compound	symmetry	system	theory	remark	result	measured
interface of AlP with AlAs₁₋ₓPₓ (x = 0.6875), pseudomorphic on AlAs₀.₃₁₂₅P₀.₆₈₇₅(001)	-	-	HSE06 + SOC	-	electron barrier from the first layer into the second 0.137 eV; hole barrier from the first layer into the second -0.170 eV; calculated first layer's gap 2.128 eV; calculated second layer's gap 2.094 eV	-
LiBr (lithium bromide)	P4₂/mnm, No. 136	Te_Br defect, substituted fraction x = 1/16	DD-r²SCANH	doubtful	calculated widest gap near the Fermi level 3.476 eV	undoped LiBr (NaCl structure, Fm-3m): band gap = 7.6 eV
BaAgTeF	P4/nmm, No. 129	N_Te defect, Δμ at the growth limit of lowest defect ΔHf	r²SCAN+rVV10 with HSE06 band edges	further charges may be stable	formation energy with Fermi level in mid gap 4.25 eV	-
RbNaS	P4/nmm, No. 129	Sᵢ defect	HSE06	-	transition level above valence band (+2/0) 0.25 eV; transition level below conduction band (+2/0) 3.22 eV; transition level above valence band (0/-2) 3.39 eV; transition level below conduction band (0/-2) 0.07 eV	-
Sr2SmSbO6	P21/c	-	HSE06	4f levels left out	calculated least direct gap 5.75 eV; calculated band gap with spin-orbit coupling 5.61 eV; calculated least direct gap with spin-orbit coupling 5.75 eV	-
CdBr₂ (cadmium dibromide)	-	2D sheet, 180°-twisted bilayer, Br-on-Br stacking	rev-vdW-DF2	-	electron affinity 4.39 eV	-
ZnO	R3m	-	HSE06	-	volume 11.9 Å³ per atom	ZnO (P63mc): volume = 11.90 Å³/atom (293 K, diffraction)
LiCaAs	Pnma	-	Boltzmann equation in r²SCAN+rVV10	-	share of the lattice thermal conductivity that is tunnelling between modes at 300 K by the Boltzmann equation in r2SCAN 3.24 %; ratio of the best direction's lattice thermal conductivity to the worst's at 300 K by the Boltzmann equation in r2SCAN 1.53; lattice thermal conductivity in its worst direction at 300 K by the Boltzmann equation in r2SCAN 4.38 W/(m K); mean width of the phonons, as a share of their frequency, at 300 K by the Boltzmann equation in r2SCAN 1.31 %; mean lattice thermal conductivity in r2SCAN with dispersion forces at 300 K 5.71 W/(m K)	-
C₅H₃At₂N	Fmm2, No. 42	-	rVV10	-	mean electron mass 0.82 electron masses	-
Ru₃Rh	Pmm2, No. 25	-	r²SCAN	-	width of hyperbolic range 0.00 eV; mean interband ε2 from 800 to 2500 nm 61	-
ordered Cd₀.₂₅Zn₀.₇₅Te₀.₂₅Se₀.₇₅	Pm, No. 6	-	rSCAN	doubtful: it includes the strain energy of another functional's geometry	energy of mixing from CdZn3Se4 and CdZn3Te4 in the Pmm2 structure 16.12 meV/atom	-
CTGS (Ca₃Ga₃Si₂TaO₁₄)	-	F_O defect (next to 1 Ga and 1 Ta), substituted fraction x = 1/28	HSE06	-	calculated widest gap near the Fermi level 5.364 eV; calculated gap between filled and empty levels 0.000 eV	-
LiCaPuO₅	C2/c, No. 15	-	r²SCAN+U	-	volume 13.8 Å³ per atom	-
Y₂SiO₅ (yttrium oxyorthosilicate)	P2₁/c, No. 14	-	r²SCAN	-	elastic constant (C44) 66.3 GPa; elastic constant (C55) 58.0 GPa; elastic constant (C66) 73.4 GPa; elastic constant (C15) -10.4 GPa; elastic constant (C25) 8.5 GPa; elastic constant (C35) -14.3 GPa	-
La₂MgGa	P4/mmm, No. 123	-	r²SCAN	-	log moment slope with log volume -7.98; hydrostatic bulk modulus 41.4 GPa	-
SrAuSn	P6₃/mmc, No. 194	in the unit cell of BaAuSn	WC	doubtful: it relaxed to a cell whose proportions differ from the given one's by over 8%	density of states within about 0.2 eV of the Fermi level 0.894 states/eV per atom	-